AsCuSr [P6₃/mmc, no. 194] | r2SCAN meta-GGA | specific heat (300 K) 0.326 J/(g K)
Pt₂S₃Se₃Ti [P3m1, no. 156], -3% biaxial strain parallel to (0001) | r²SCAN+rVV10 | electronic density of states near the Fermi level (within about 0.2 eV) 0.077 states/eV per atom
D022 niobium trialuminide [I4/mmm, no. 139] | r2SCAN meta-GGA | DOS at the Fermi level 0.13 per eV per atom
Sb₄Sc₅Te [I4/m, no. 87], (110) surface plane, outermost layer ScSb, subsurface ScSb and ScSb | r²SCAN+rVV10 | WF 4.17 eV
ordered In₀.₅Al₀.₅Sb [I4̄2d, no. 122], (110) surface plane, outermost layer Sb, subsurface InAl, from the bulk band edges | HSE06 hybrid DFT | surface electron affinity 3.69 eV
Bi₂OSr₄ [I4mm, no. 107] | r2SCAN meta-GGA | lattice parameter a 5.015 angstrom | c 17.70 angstrom | calculated density 5.853 g/cm3 | average nearest-neighbour interatomic distance 2.906 angstrom
rutile iridium oxide, applied [100]–[001] shear of +3.38% | HSE06 hybrid DFT (remark: without LO-TO splitting) | highest Γ-point phonon frequency 770 cm-1 [observed: unstrained IrO2 (rutile, P42/mnm): highest zone-centre phonon = 752 cm⁻¹ (A1g, highest of Raman-active modes only, Raman scattering)]
FS₂ScSr [P4/mmm, no. 123] | HSE06 hybrid DFT | calculated energy gap 2.21 eV
magnesium bismuthate [Pbcn, no. 60] | HSE06 hybrid DFT | calculated energy gap 1.21 eV [observed: Bi2MgO6 (trirutile, P42/mnm): band gap = 1.66 eV (powder, UV-Vis diffuse reflectance)]
NiTe₂Y₃Zr₃ [P6̄2m, no. 189] | r2SCAN meta-GGA | bulk resistivity times mean free path along the axis where the product is largest 52.3 ×10⁻¹⁶ Ω m²
Li4Sr3Si2N6 [C2/m] | r2SCAN meta-GGA | compression modulus 99 GPa
BiOS₂Y [P4/nmm, no. 129] | r²SCAN+rVV10 | mass-specific isochoric heat capacity at 298 K 0.295 J/(g K)